Simulation summary

zinc indium selenide Zn₃In₂Se₆ (P3m1) by r2SCAN+rVV10 => volume 24.6 Å³ per atom
niobium oxide NbO (Pm3̄m) by PBEsol => volume 12.3 Å³ per atom [observed: volume = 12.44 Å³/atom (diffraction)]
Lu₂In₂Te₃Se (R3̄m) by r2SCAN => volume 32.0 Å³ per atom
Hf₂NbZn₃ intermetallic (P4/mmm) by r2SCAN => volume 17.1 Å³ per atom
rutile-type ZrO2 (P42/mnm), +3% biaxial strain in the (001) plane by PBEsol => volume 13.3 Å³ per atom [observed: unstrained ZrO2 (P21/c): volume = 11.73 Å³/atom (298 K, diffraction)]
Y₂OH₄ (R3̄m) by r2SCAN-L => volume 9.7 Å³ per atom
Ga₇AlAs₇Bi (R3m) by r2SCAN+D3(BJ) => volume 23.5 Å³ per atom
Zn6SeO5 (P31m) by PET-MAD-S 1.6+D3(BJ) (machine-learned potential) => volume 13.0 Å³ per atom
TlHf₂BTe₂ (P3̄m1) by r2SCAN+rVV10 => volume 23.4 Å³ per atom
LaYRh₂ intermetallic (Amm2) by r2SCAN => volume 22.3 Å³ per atom
Cu2ZnSiSe2Te2 (Fmm2) by HSE06 => volume 24.2 Å³ per atom
ordered Hf₀.₅Ti₀.₅C (R3̄m) by r2SCAN => volume 11.3 Å³ per atom
Ag₂YAsO₄ (P2/m) by PBEsol => volume 13.4 Å³ per atom
Ba2Fe2As2N (C2/m) by r2SCAN => volume 22.1 Å³ per atom
Sr₂YPd₄Ga₃ intermetallic (P4̄m2) by r2SCAN => volume 21.5 Å³ per atom
As₄Te₃ (R3̄m), biaxial ε∥ = -1.6%, (0001) plane by PET-OMAD-S (machine-learned potential) (remark: doubtful: it relaxed to a cell whose proportions differ from the given one's by over 8%) => volume 24.6 Å³ per atom
Na2CdGe2Se6 (Cc) by vdW-DF3-opt2 => volume 27.4 Å³ per atom [observed: volume = 27.11 Å³/atom (296 K, diffraction)]
TiNbCP (P63mc) by r2SCAN => volume 13.1 Å³ per atom
scheelite-type YVO₄ by r2SCAN => volume 11.8 Å³ per atom [observed: YVO4 (I41/amd): volume = 13.28 Å³/atom (diffraction)]
radium manganese neptunium oxide Ra₂MnNpO₆ (Fm3̄m) by r2SCAN+U => volume 15.5 Å³ per atom
La₃PSe₂ (C2/m) by PBEsol => volume 27.1 Å³ per atom
C (I4/mmm) by rev-vdW-DF2 => volume 7.1 Å³ per atom [observed: C (Fd-3m): volume = 5.67 Å³/atom (diffraction)]
HfTaMo intermetallic (I4mm) by r2SCAN => volume 18.4 Å³ per atom
osmium oxide OsO₄ (I4̄2m) by rVV10 => volume 15.6 Å³ per atom [observed: OsO4 (C2): volume = 16.43 Å³/atom (diffraction)]